{"formula": "Ca₂OTe", "sg": "P4/nmm", "xc": "HSE", "calculated VBM–CBM gap [eV]": 2.8}
{"formula": "CrF2", "sg": "P21/c", "xc": "r²SCAN+D3", "remark": "D3 may have made this false", "unit cell dimension a [Å]": 3.559, "lattice parameter b [Å]": 4.635, "c-axis length [Å]": 5.494, "β [degrees]": 121.93, "measured": "a = 3.505 Å (diffraction cell quoted from ICSD 31827, on the paper's own axes)"}
{"formula": "lutetium pyrosilicate", "sg": "P2₁/c", "case": "hole carriers", "xc": "r²SCAN with spin–orbit coupling", "thermopower at 300 K for a doping level of 1e+18 cm⁻³ [uV/K]": 692, "thermopower at 300 K for a doping level of 1e+19 cm⁻³ [uV/K]": 494, "thermopower at 300 K for a doping level of 1e+20 cm⁻³ [uV/K]": 301, "thermopower at 300 K for a doping level of 1e+21 cm⁻³ [uV/K]": 135}
{"formula": "Mg₈Au₂Ge (magnesium gold germanide)", "sg": "Immm", "xc": "r²SCAN", "real relative permittivity (n² − k²) at 633 nm": 4.7, "ε″(633 nm)": 30}
{"formula": "Mo3WSe12", "sg": "P-1", "xc": "GGA-PBEsol", "θD from the mean sound velocity [K]": 311.7}
{"formula": "tin(IV) selenite", "sg": "P2₁/c", "case": "oxygen vacancy, site 4e at 0.28 0.16 0.2", "xc": "HSE", "(-2/-1) defect level above the top of the valence band [eV]": 3.93, "(-2/-1) defect level below the bottom of the conduction band [eV]": 1.02}
{"formula": "TiIrPtGa", "sg": "I-4m2", "xc": "r²SCAN", "lightness in the CIE L*a*b* color space": 78, "color coordinate a*": 0.00, "b*": -2, "chroma in the CIE L*a*b* colour space": 2}
{"formula": "Cu₃Nb₂O₈ (copper niobium oxide)", "sg": "P1̄", "case": "(112) surface, outermost layer O, subsurface O", "xc": "r²SCAN", "outward displacement of the outermost O atoms relative to the slab centre [Å]": 0.12}
{"formula": "MoSSe", "case": "isolated sheet", "xc": "r²SCAN", "average in-plane Young's modulus Y2D [N/m]": 120.8}
{"formula": "strontium nitride fluoride", "sg": "Fd3̄m", "case": "strontium vacancy", "xc": "r²SCAN with HSE06 band edges", "unpaired electron number in the q = +4 state": 0.00, "unpaired electron number in the q = +3 state": 1, "unpaired electron number in the q = +2 state": 2, "unpaired electron number in the q = +1 state": 1, "unpaired electron number in the q = -1 state": 1, "unpaired electron number in the q = -2 state": 0.00}
{"formula": "C15 HoRh₂", "xc": "PET-OMat (a learned potential that was trained on PBE), at its own relaxed structure and not DFT's", "formation energy from the elements [eV atom⁻¹]": -0.8}
{"formula": "YMnGe", "sg": "P4/nmm", "xc": "r²SCAN", "solar energy absorption of an opaque layer [%]": 51, "visible transmittance T_vis at a film thickness of 10 nm [%]": 26, "energy width ΔE of the hyperbolic window [eV]": 0.00, "mean interband ε″ (800–2500 nm)": 22}